{"compound": "AcLiSi", "space_group": "P63/mmc, #194", "method": "DFT-r2SCAN", "6d-projected local density of states at the Fermi level per eV per actinium atom": 0.16, "5f-projected local density of states at the Fermi level per eV per actinium atom": 0.017, "3p-projected local density of states at the Fermi level per eV per silicon atom": 0.067}
{"compound": "gamma′-trinickel aluminide", "experiment": "ordered moment = 0.075 μB (cubic Cu3Au type (L1_2), for Ni, magnetisation)", "method": "DFT-r2SCAN", "spin moment of nickel [Bohr magnetons]": 0.37}
{"compound": "Cd2In2BiSbSe2", "space_group": "Pm", "system": "1 + 1 superlattice", "method": "optB88-vdW", "calculated band gap Eg [eV]": 0.0}
{"compound": "Cu2Ge", "space_group": "Fm-3m", "method": "DFT (LDA)", "DOS within ~0.2 eV of EF [states/eV per atom]": 0.365, "⟨vF⟩ [10⁵ m/s]": 10.74}
{"compound": "CuMg4Pd3", "space_group": "Pmmm, #47", "method": "DFT-HSE06", "calculated band gap Eg [eV]": 0.0}
{"compound": "a-Se0.51Te0.36Ge0.13", "method": "r2SCAN+rVV10", "remark": "a learned potential made the glass; this method failed its lab check; its conductivities tend to be low", "thermal conductivity (Allen-Feldman, 600 K) [W m-1 K-1]": 0.125}
{"compound": "MgSc8", "space_group": "Fmmm, #69", "method": "DFT-r2SCAN", "EFG Vzz (Mg) [×10²¹ V/m²]": -0.23, "EFG asymmetry parameter η at the Mg site": 0.20, "magnitude of the Mg quadrupole coupling constant [MHz]": 1.12, "highest-frequency Mg NQR line [MHz]": 0.334}
{"compound": "Sr2O(CN2)", "space_group": "R-3m", "system": "Si on N's site", "method": "r2SCAN with HSE06 band edges", "no. of unpaired electrons for defect charge +3": 0.00, "no. of unpaired electrons for defect charge 0": 1, "no. of unpaired electrons for defect charge -1": 0.00}
{"compound": "rutile-like manganese dicyanamide", "method": "DFT-r2SCAN", "net magnetic moment per magnetic atom with unconstrained spin directions [Bohr magnetons]": 0.00}
{"compound": "La3Ag2Au4", "space_group": "C2/m", "method": "DFT-r2SCAN", "EFG Vzz (Ag) [×10²¹ V/m²]": 13.2, "EFG asymmetry parameter η at the Ag site": 0.14}
{"compound": "lithium zinc silicate", "space_group": "Pmn21, #31", "method": "DFT-r2SCAN", "magnitude of the Zn quadrupole coupling constant [MHz]": 6.81, "highest-frequency Zn NQR line [MHz]": 1.80, "EFG Vzz (Si) [×10²¹ V/m²]": 0.27, "EFG asymmetry parameter η at the Si site": 0.07}
{"compound": "CaMgSn", "space_group": "P21/m, #11", "method": "DFT-r2SCAN", "K0 [GPa]": 44}
{"compound": "InLa3Se6", "space_group": "Cmc21, #36", "method": "r2SCAN+rVV10", "mean La Bader volume [Å³]": 22.3, "mean In Bader volume [Å³]": 21.5, "mean Se Bader volume [Å³]": 35.3}
{"compound": "AlTa", "space_group": "Cmcm, #63", "method": "PET-MAD-S 1.6 (machine-learned potential)", "lowest zone-center optical phonon frequency (negative if imaginary) [cm⁻¹]": 82.15}
{"compound": "LaMgScY", "space_group": "F-43m, #216", "method": "DFT-r2SCAN", "imaginary dielectric function ε2 (interband only) at 0.5 eV": 56, "imaginary dielectric function ε2 (interband only) at 0.75 eV": 40, "imaginary dielectric function ε2 (interband only) at 1 eV": 30, "imaginary dielectric function ε2 (interband only) at 1.25 eV": 34, "imaginary dielectric function ε2 (interband only) at 1.5 eV": 25, "imaginary dielectric function ε2 (interband only) at 2 eV": 21}
{"compound": "silver gallium telluride", "space_group": "P-4m2, #115", "system": "electrons", "method": "r2SCAN + spin-orbit coupling", "remark": "The undoped crystal's own electrons and holes change the coefficient by 10 μV/K or more up to 10¹⁸ per cm³ at 300 K, up to 10¹⁹ at 600 K and up to 10¹⁹ at 900 K, and the second set's often at heavier doping and lower temperature too. Those values hang on the gap, and on giving electrons and holes the same relaxation time. r2SCAN usually makes a gap too narrow. HSE06 gives these bands a gap of 0.31 eV", "thermopower at 600 K for a doping level of 1e+18 cm⁻³ [μV K⁻¹]": -110, "thermopower at 600 K for a doping level of 1e+19 cm⁻³ [μV K⁻¹]": -161, "thermopower at 600 K for a doping level of 1e+20 cm⁻³ [μV K⁻¹]": -104}